First-principles data

At the PBEsol+U level, Be4ZnSe5 (I-4m2) shows an electron effective mass m* of 0.38 mₑ.

At the r2SCAN meta-GGA level, Ba2La2MgTi3O12 (R-3m) shows a 5p-projected electron count per Ba site in the occupied bands of 5.9, an occupied Ba 5p band centre relative to the VBM of -10.19 eV, a 5d-projected electron count per La site in the occupied bands of 1.1, an occupied La 5d band centre relative to the VBM of -2.55 eV, a 4f-projected electron count per La site in the occupied bands of 0.2 and an occupied La 4f band centre relative to the VBM of -1.52 eV.

According to r²SCAN shifted to the HSE06 gap, Ruddlesden-Popper Sr2ZrO4 (I4/mmm) has an ordinary index no at 589 nm (E ⊥ c) of 1.93 and a refractive index along the c axis at 589 nm of 1.97.

At the HSE06 hybrid DFT level, Eu2YbWO6 (C2/m) shows a max abs(m) in Eu atomic spheres of 6.75 Bohr magnetons, a max abs(m) in Yb atomic spheres of 0.95 Bohr magnetons and a max abs(m) in W atomic spheres of 0.44 Bohr magnetons.

According to r2SCAN meta-GGA, La2Co3CuAs4 (P-4m2) has a B0 of 115 GPa.

According to r2SCAN meta-GGA, Pd2ZrGa (P63/mmc) has a shear modulus G of 50.7 GPa, a Young's modulus of 138 GPa, a Poisson's ratio σ of 0.36, a theoretical density of 9.10 g/cm3, an inverse volume compressibility of 160 GPa and a universal anisotropy factor AU of 0.29.

According to r2SCAN meta-GGA, UBe13 (Fm-3c) has a volume of 9.6 Å³/atom. Measurements on UBe13 (Fm-3c) find a volume of 9.67 Å³/atom (diffraction).

According to GGA-PBEsol, EuPd3B (Pm-3m) has a calculated Eg of 0.00 eV.